As measured, Fe0.6Ni0.4 (alloy, Fm-3m) has a saturation moment per atom of 1.673 μB (5 K, SQUID magnetometry). At the rev-vdW-DF2 level, tetragonal Fe3Ni2 (space group #123) shows a net moment of 1.67 μB per atom.
According to r²SCAN+U+rVV10, hexagonal CsCuCl3 (space group #178) has a net moment of 0.00 μB per atom.
According to r²SCAN, IrTaO5 (space group Cc) has a net moment of 0.00 μB per atom.
At the r²SCAN+rVV10 level, IrV2Se6 (space group P-1) shows a net moment of 0.16 μB per atom.
At the r²SCAN level, rhombohedral MgZr3Co8 (space group #160) shows a net moment of 0.74 μB per atom.
According to r²SCAN, tetragonal AlTi2BiO6 (space group #107) has a net moment of 0.18 μB per atom.
At the r²SCAN level, Sc12Cr5C15 (space group P-62m) shows a net moment of 0.05 μB per atom.
In the lab, Pd2MnGe (Fm-3m) shows a saturation moment per atom of 0.8 μB (L2_1, additional phase present). At the r²SCAN level, Heusler Pd2MnGe (space group #225) shows a net moment of 1.08 μB per atom.
According to r²SCAN, tetragonal Ti3Re2Tl (space group #123) has a net moment of 0.00 μB per atom.
At the r²SCAN level, monoclinic In24RhSi23O72 (space group #5) (remark: the magnetic order is undecided) shows a net moment of 0.01 μB per atom.
According to r²SCAN+rVV10, orthorhombic MgNi4S5 (space group #20) has a net moment of 0.00 μB per atom.
At the r²SCAN+U level, K5Ti3F14 (space group P4/mnc) shows a net moment of 0.14 μB per atom.
At the r²SCAN+rVV10 level, tetragonal LaMg2Sb2 (space group #139) shows a net moment of 0.00 μB per atom.
At the r²SCAN+rVV10 level, tetragonal Co5CuGa4(110) (space group #123) (8.0 Å film) shows a net moment of 0.69 μB per atom.
According to r²SCAN, orthorhombic CrRu2Ir (space group #62) has a net moment of 0.00 μB per atom.
At the r²SCAN level, rhombohedral Pa6NpN12 (space group #148) shows a net moment of 0.00 μB per atom.
At the HSE06 level, CdZn2O3 (space group Cmc21) shows a net moment of 0.00 μB per atom.
At the r²SCAN level, ScVAu4 (space group P4/mmm) shows a net moment of 0.00 μB per atom.
According to r²SCAN, orthorhombic CoNiPd4 (space group #65) has a net moment of 0.71 μB per atom.
At the HSE06 level, orthorhombic CsMn4AsS3 (space group #63) shows a net moment of 0.00 μB per atom.
According to r²SCAN, CePt (space group Cmcm) (+3.6% uniaxial strain along [100]) has a net moment of 0.43 μB per atom.
At the r²SCAN level, GdPd2Ge2 (space group I4/mmm) shows a net moment of 0.00 μB per atom.
As measured, unstrained Ni3Fe (Cu3Au type, Pm-3m) has a saturation moment per atom of 1.2 μB (0 K, ordered state). At the HSE06 level, L12 Ni3Fe (space group Pm-3m) (+4.5% biaxial strain in the (111) plane, other dimensions held) shows a net moment of 1.53 μB per atom.
At the r²SCAN+rVV10 level, trigonal PdHf2Te4 (space group #164) shows a net moment of 0.00 μB per atom.
At the AM05 level, tetragonal Cs2MoOBr5 (space group #107) shows a net moment of 0.11 μB per atom.
At the mBEEF level, PtPdNi4 (space group F-43m) (on the lattice of MnPdNi4) shows a net moment of 0.54 μB per atom.
At the PBEsol level, tetragonal CoPtPdCu (space group #99) (spins parallel) shows a net moment of 0.63 μB per atom.
When unstrained MnNi2Ga (Fm-3m) is measured, the saturation moment per atom is 1.05 μB. At the r²SCAN level, MnNi2Ga (space group P4/mmm) (on the lattice of MnIr2Ga) shows a net moment of 1.32 μB per atom.
At the r²SCAN level, monoclinic LiIr3O8 (space group #12) shows a net moment of 0.00 μB per atom.
At the PBEsol level, trigonal La3TiAl2O9 (space group #164) (+3% biaxial strain in the (11-20) plane) shows a net moment of 0.06 μB per atom.
At the optB86b-vdW level, L12 Ni3In (+4.5% shear strain between [001] and [110]) shows a net moment of 0.18 μB per atom.
According to HSE06, CsCl-type CoSi (space group #221) has a net moment of 0.48 μB per atom.